Within DFT (r2SCAN), SrRhPtSi2 (I-4m2) is found to have a density of states at the Fermi level of 0.59 per eV per atom.
Within DFT (r2SCAN), Zr2BeP (P21/m) is found to have a plasma energy of 3.73 eV, an rms band velocity at the Fermi level of 4.24 ×10⁵ m/s, a ρ·λ of 16.1 ×10⁻¹⁶ Ω m², a lowest plasma frequency ωp of 2.69 eV, a largest principal value of ωp of 4.91 eV and a ρλ product along the best axis of 9.76 ×10⁻¹⁶ Ω m².
LaSeCl (F-43m) was studied in TASK (remark: doubtful), where its electron effective mass m* equals 6.47 m0.
Within DFT (r2SCAN), B32 NaTl is found to have a bulk modulus B0 of 24 GPa.
C13H10BrNO2 (P-1) was studied in r²SCAN+rVV10 shifted to the HSE06 gap, where its direct-transition absorption onset at α = 1 × 10⁴ cm⁻¹ equals 3.01 eV, its calculated blueshift of the absorption onset from the bandgap equals 0.06 eV, its direct-transition absorption onset at α = 10 × 10⁴ cm⁻¹ equals 3.25 eV, its coefficient of direct absorption for 589 nm light equals 0.00 per μm and its theoretical maximum power conversion efficiency of a 0.5 μm thick solar cell from direct absorption equals 4.2 %.
La5Cu4As4O4Cl2 (I4/mmm) was studied in DFT (r2SCAN), where its La–O nearest-neighbor distance equals 2.38 Å, its Cu–As nearest-neighbor distance equals 2.42 Å, its La–As nearest-neighbor distance equals 3.18 Å and its La–Cl nearest-neighbor distance equals 3.19 Å.
Within DFT (r2SCAN), BiMgO(AsO4) (P-1) (at 600 K) is found to have a median phonon mean free path for heat conduction of 22 nm, a thermal-conductivity-weighted median phonon group velocity of 2.3 km/s and a median lifetime of heat-carrying phonons of 8.1 ps.
Within DFT (r2SCAN), Sr2AgZnF8 (P-1) is found to have a mean Bader basin volume V_Bader of Ag of 16.5 Å3, a mean Bader basin volume V_Bader of Sr of 16.2 Å3, a mean Bader basin volume V_Bader of Zn of 10.5 Å3 and a mean Bader basin volume V_Bader of F of 14.8 Å3.
As4S6 (Fd-3m) was studied in r²SCAN+rVV10, where its average volume per atom equals 31.9 Å^3/atom. In the lab, As4S6 (P21/c) shows a volume of 23.38 Å³/atom (diffraction).
Within r²SCAN + SOC, electron transport in K2SiP2 (Ibam) is found to have a thermopower at 900 K for a doping level of 1e+18 cm⁻³ of -689 uV/K, a thermopower at 900 K for a doping level of 1e+19 cm⁻³ of -491 uV/K, a thermopower at 900 K for a doping level of 1e+20 cm⁻³ of -297 uV/K and a thermopower at 900 K for a doping level of 1e+21 cm⁻³ of -135 uV/K.
Within r²SCAN+rVV10, amorphous (SiO2)0.68(ZnO)0.32 (remark: a learned potential made the glass; this method failed its lab check; its conductivities tend to be low) is found to have a 100 K thermal conductivity by the Allen-Feldman (AF) method of 0.382 W m⁻¹ K⁻¹, a 150 K thermal conductivity by the Allen-Feldman (AF) method of 0.509 W m⁻¹ K⁻¹, a 200 K thermal conductivity by the Allen-Feldman (AF) method of 0.597 W m⁻¹ K⁻¹, a 250 K thermal conductivity by the Allen-Feldman (AF) method of 0.660 W m⁻¹ K⁻¹, a 400 K thermal conductivity by the Allen-Feldman (AF) method of 0.775 W m⁻¹ K⁻¹ and a 500 K thermal conductivity by the Allen-Feldman (AF) method of 0.817 W m⁻¹ K⁻¹.
monolayer GaTe on Sc(0001) was studied in r²SCAN+rVV10 (remark: the sheet didn't stay whole), where its Wad (unrelaxed) equals 2.864 J/m², its interface distance d equals 2.316 Å, its work function Φ of the contact equals 3.518 eV and its ΔE_vac on adding the sheet equals 0.911 eV.
Sc4C3 (I-43d) was studied in hybrid DFT (HSE06), where its calculated smallest direct gap equals 1.03 eV, its crystal density equals 3.85 g cm⁻³ and its energy relative to the most stable decomposition products equals -39 meV atom⁻¹.
Ga5AlP2Sb4 (P3m1) was studied in DFT-PBEsol, where its bulk modulus B0 equals 59 GPa.
Within r²SCAN+rVV10, BiSb3O4Br4 (Amm2) is found to have an energy per unit area required to peel a layer from the bulk of 19.3 meV/Å², a monolayer ionization potential of 6.948 eV, a 2D magnetization M2D of a freestanding layer of 0 μB per nm², a calculated smallest direct bandgap minus fundamental bandgap of an isolated layer of 0.04 eV and a calculated bandgap difference ΔEg (isolated layer minus bulk crystal) of 0.23 eV.
Antimony at the tellurium position (Sb(Te)) in ScVTe2O8 (P21/c) (site 4e at 0.21 0.66 0.07) was studied in r²SCAN+rVV10 with HSE06 band edges, where its (+/−) thermodynamic transition level above the valence band edge equals 1.50 eV and its (+/−) thermodynamic transition level below the conduction band edge equals 2.49 eV.
LiAl5S8 (F-43m) was studied in DFT (r2SCAN), where its distance to the convex hull equals 5 meV atom⁻¹, its cohesion energy equals 4.39 eV/atom and its crystal density equals 2.64 g cm⁻³. When Li0.5Al2.5S4 (alloy, spinel, Fd-3m) is measured, the density is 2.65 g/cm³ (X-ray density).
Within DFT (r2SCAN), AgMg3(CO3)4 (C2) is found to have an average phonon frequency of the Ag atoms of 112 1/cm, an average phonon frequency of the Mg atoms of 311 1/cm, an average phonon frequency of the C atoms of 1010 1/cm and an average phonon frequency of the O atoms of 526 1/cm.
LaRu2Al5 (Immm) was studied in DFT (r2SCAN), where its G equals 38.8 GPa, its elastic modulus equals 102 GPa, its Poisson's ratio σ equals 0.32, its crystal density equals 5.42 g cm⁻³, its bulk modulus −V(∂P/∂V) equals 87.9 GPa and its universal anisotropic index equals 0.79.
Within DFT (r2SCAN), ScNi4Ag (F-43m) is found to have an average nickel spin moment with its induced spin polarisation included of 0.32 Bohr magnetons.
Within r²SCAN+rVV10, cubic ScB12 (111) grown on γ′-Cu3Al (100) is found to have a d_min (film–substrate) of 2.09 Å.
Within DFT (LDA), YScZr (P3m1) is found to have an average volume per atom of 24.1 Å^3/atom.
La6Al2GeS14 (P3) (at 300 K) was studied in DFT (r2SCAN), where its cutoff frequency for 50% of the phonon heat transport in 100 nm grains equals 39 1/cm and its cutoff frequency for 90% of the phonon heat transport in 100 nm grains equals 83 1/cm.
Within HSE06+BSE, YAlN2 (P3m1) (-1% biaxial strain in the (10-10) plane) is found to have a refractive index at 589 nm including excitonic effects of 2.575.
rocksalt MgTe was studied in DFT (r2SCAN), where its calculated band gap Eg equals 0.99 eV. In the lab, MgTe (phase not stated) shows a band gap of 3.49 eV.
Pd3Ta2S8 (P-3m1) was studied in rVV10 (remark: doubtful), where its hole effective mass (harmonic mean over directions) equals 1.712 m0.
Zr3Co3Zn2Hg (Amm2) (Amm2 order with 50% unlike pairs) was studied in hybrid DFT (HSE06) (remark: doubtful: it includes the strain energy of another functional's geometry), where its configurational energy relative to the ordered Amm2 structure containing 33% unlike pairs equals -53.88 meV atom⁻¹.
LiNi3Fe3O8 (R-3m) was studied in DFT (r2SCAN), where its average volume per atom equals 9.2 Å^3/atom.
Within DFT-PBEsol, SnPt3Te8 (C2/m) is found to have an average volume per atom of 25.5 Å^3/atom.
Tl5AlO4 (P21/c) was studied in DFT (r2SCAN), where its total magnetic moment per atom equals 0.00 μB/atom.
Sc5TiCo6 (Cmmm) was studied in DFT (r2SCAN), where its enthalpy of formation equals -0.32 eV/atom.
Cs16K2Ti4O17 (P-1) was studied in DFT (r2SCAN), where its average volume per atom equals 25.4 Å^3/atom.